Computed values

At the LDA level, NbVW2 [Fm-3m] shows a lowest zone-center optical phonon frequency (negative if imaginary) of 158.8 cm-1.
At the HSE06 level, Pt<sub>3</sub>CoO<sub>8</sub> [R-3m] shows an optical permittivity ε<sub>opt</sub> of 7.34, an optical refractive index of 2.71, an optical birefringence of 1.298, a below-gap reflectance of 0.212 and an electronic dipole polarizability of 22.1 Å³ per formula unit.
At the r²SCAN level, Cu<sub>6</sub>OF<sub>11</sub> [Amm2] shows a theoretical bandgap energy of 0.00 eV.
According to rigid-ion Morse (force field), NiTiO<sub>3</sub> (nickel(II) titanate) [R32] (under biaxial strain of -1.5% in the (0001) plane) (remark: not the ground state) has a strain energy of 5.971 meV atom⁻¹ and a ⟨σ<sub>∥</sub>⟩ (tension positive) of -6.369 GPa.
At the r²SCAN level, YAl2 [Fd-3m] (remark: metallic, and in good metals electrons carry most of the heat) shows a Wiedemann–Franz estimate of the electron thermal conductivity in PBEsol at 300 K of 21 W m⁻¹ K⁻¹, a ratio of bulk modulus to shear modulus of 1.25, a speed of longitudinal sound waves of 6.72 km s⁻¹, a transverse elastic wave velocity v<sub>t</sub> of 4.18 km s⁻¹, a Debye velocity of 4.61 km s⁻¹, a Debye temperature of 504 K and a minimal lattice thermal conductivity (k<sub>min</sub>) of 1.1 W m⁻¹ K⁻¹. Measurements on it find a Debye temperature of 473 K (MgCu2 type, calorimetric, specific heat).
According to r²SCAN, In<sub>3</sub>Pt<sub>4</sub>YSr<sub>2</sub> [P-4m2] has a principal component of the electric field gradient at the strontium site of 1.39 ×10²¹ V/m², a quadrupole asymmetry parameter for strontium of 0.07, a magnitude of e²qQ/h at the Sr site of 10.3 MHz, a frequency of the uppermost Sr NQR line of 1.71 MHz, a principal component of the electric field gradient at the yttrium site of 6.50 ×10²¹ V/m² and a quadrupole asymmetry parameter for yttrium of 0.00.
According to PBEsol, TaCu2Al [P4/mmm] (on the lattice of TaRh2Al) has a lowest zone-center optical phonon frequency (negative if imaginary) of 123.4 cm-1.
At the PET-OMat-S+D3(BJ) (machine-learned potential) level, SnGaAlI<sub>6</sub> [R3] (ε_[1-100] = +1%, uniaxial) shows a lowest zone-center optical phonon frequency (negative if imaginary) of 23.46 cm-1.
At the r²SCAN level, HfZrO4 [I41/a] shows a shear modulus μ of 66.5 GPa, a Young's modulus of 179 GPa, a lateral contraction ratio ν of 0.35, a density ρ of 8.25 g/cm^3, a hydrostatic bulk modulus of 187 GPa and a Ranganathan–Ostoja-Starzewski anisotropy index of 5.6.
At the r²SCAN level, AlZrHf [P6<sub>3</sub>/mmc] shows a compression modulus of 113 GPa.
At the r²SCAN level, Cu<sub>10</sub>LaSr [Pmmm] shows a principal component of the electric field gradient at the strontium site of 7.46 ×10²¹ V/m², a quadrupole asymmetry parameter for strontium of 0.10, a magnitude of e²qQ/h at the Sr site of 55.0 MHz, a frequency of the uppermost Sr NQR line of 9.16 MHz, a principal component of the electric field gradient at the lanthanum site of 11.7 ×10²¹ V/m² and a quadrupole asymmetry parameter for lanthanum of 0.01.
According to r²SCAN+rVV10, Bi<sub>2</sub>Eu<sub>4</sub>O [I4/mmm] has a site-projected magnetic moment of Bi of -0.12 μB and a site-projected magnetic moment of O of -0.11 μB.
At the r²SCAN level, huntite-type terbium gallium borate shows an enthalpy of formation of -2.60 eV/atom.
According to r²SCAN + spin-orbit coupling, Zn<sub>3</sub>HgO<sub>4</sub> [Pmn2<sub>1</sub>] (remark: The undoped crystal's own electrons and holes change the coefficient by 10 μV/K or more up to 10¹⁹ per cm³ at 300 K, up to 10²⁰ at 600 K and up to 10²⁰ at 900 K, and the second set's often at heavier doping and lower temperature too. Those values, of which some even have their sign reversed, hang on the gap, and on giving electrons and holes the same relaxation time. r2SCAN usually makes a gap too narrow. HSE06 gives these bands a gap of 1.22 eV) has a c-axis electrical conductivity per relaxation time σ/τ of the undoped material at 300 K of 0.19 ×10¹⁸ per Ω m s, a c-axis electrical conductivity per relaxation time σ/τ of the undoped material at 600 K of 1.1 ×10¹⁸ per Ω m s and a c-axis electrical conductivity per relaxation time σ/τ of the undoped material at 900 K of 2.6 ×10¹⁸ per Ω m s.
At the r²SCAN+rVV10 level, C<sub>26</sub>H<sub>46</sub>O<sub>4</sub> [P-1] shows a compression modulus of 14 GPa.
At the r²SCAN level, CoPTe [Pca2<sub>1</sub>] shows a theoretical minimum vertical band gap in the presence of SOC of 0.72 eV.
At the r²SCAN level, Hf<sub>7</sub>Ge<sub>16</sub>OsO<sub>48</sub> [P2] (remark: the magnetic order is undecided) shows a magnetic moment per atom of 0.03 μB/atom.
According to HSE06 + spin-orbit coupling, HgMgTe<sub>2</sub> [I-42d] has an undoped electrical conductivity over relaxation time along the a axis at 900 K of 0.00098 ×10¹⁸ per Ω m s and a c-axis electrical conductivity per relaxation time σ/τ of the undoped material at 900 K of 0.00094 ×10¹⁸ per Ω m s.
According to r²SCAN+rVV10, Ge<sub>2</sub>TeSe [Pm] has a mean atomic volume of 25.5 A^3/atom.
According to r²SCAN + spin-orbit coupling, electron carriers in Ag<sub>2</sub>SrTe<sub>2</sub> [P-3m1] has a maximum power factor divided by relaxation time at 300 K of 1.5 ×10¹⁰ W/(m K² s), a maximum power factor divided by relaxation time at 600 K of 4.6 ×10¹⁰ W/(m K² s) and a maximum power factor divided by relaxation time at 900 K of 16 ×10¹⁰ W/(m K² s).
According to r²SCAN+U, FeBaF<sub>5</sub> [C2/c] has an enthalpy of formation of -3.32 eV/atom.
At the r²SCAN+rVV10 level, amorphous silicon oxynitride (N/(N+O) = 0.25) (remark: a learned potential made the glass; the cells have voids; this method failed its lab check; its conductivities tend to be low) shows an Allen-Feldman thermal conductivity at 300 K of 0.948 W m⁻¹ K⁻¹ and a thermal diffusivity coefficient at 300 K of 0.550 mm²/s.
At the r²SCAN level, VCdO<sub>3</sub> [I4/mcm] shows an enthalpy of formation of -2.08 eV/atom.
At the RS-DDH+SOC level, MgZn4Te5 [I-4m2] shows a theoretical smallest direct gap of 2.036 eV.
According to r²SCAN+rVV10, PdNb<sub>2</sub>Se<sub>6</sub> [C2/m] has an enthalpy of formation of -0.81 eV/atom.
At the r²SCAN+rVV10 level, CS<sub>14</sub> [R-3m] shows a mean atomic volume of 25.4 A^3/atom. When CS14 (R-3m) is measured, the volume is 25.30 Å³/atom (diffraction).
According to r²SCAN, Al<sub>3</sub>Ga<sub>4</sub>Mg [Pmma] has an intraband plasma frequency of 8.61 eV, a root mean square (RMS) electron velocity on the Fermi surface of 11.7 ×10⁵ m/s, a ρλ of 8.35 ×10⁻¹⁶ Ω m², a lowest plasma frequency ω<sub>p</sub> of 7.97 eV, a Drude plasma energy (maximum over directions) of 9.06 eV and a ρ × λ (best axis) of 7.96 ×10⁻¹⁶ Ω m².
According to r²SCAN, MoNa<sub>3</sub>O<sub>3</sub>N [Pmn2<sub>1</sub>] has a Mo–N nearest-neighbor distance of 1.73 Å, a Mo–O nearest-neighbor distance of 1.83 Å and a Na–O nearest-neighbor distance of 2.28 Å.
At the r²SCAN level, RbMo3Se3 [P63/m] shows a mean atomic volume of 24.7 A^3/atom.
At the r²SCAN level, crystalline IrZn on amorphous ZrO2 with 7 O/nm² between them (remark: a learned potential made the glass; this method failed its lab check) shows a gate electrode EWF of 5.330 eV.
According to optB86b-vdW, a neutral Al-on-Rh antisite defect (Al<sub>Rh</sub>) in Al<sub>3</sub>RhHf<sub>2</sub> [R-3m] (simulation box of 24 atoms) has a DOS within ~0.4 eV of E<sub>F</sub> of 0.736 states/eV per atom.
At the r²SCAN level, Tm<sub>3</sub>B<sub>5</sub>O<sub>12</sub> [Pmna] shows a density ρ of 6.91 g/cm^3 and an energy above the convex hull of competing phases of 5 meV atom⁻¹.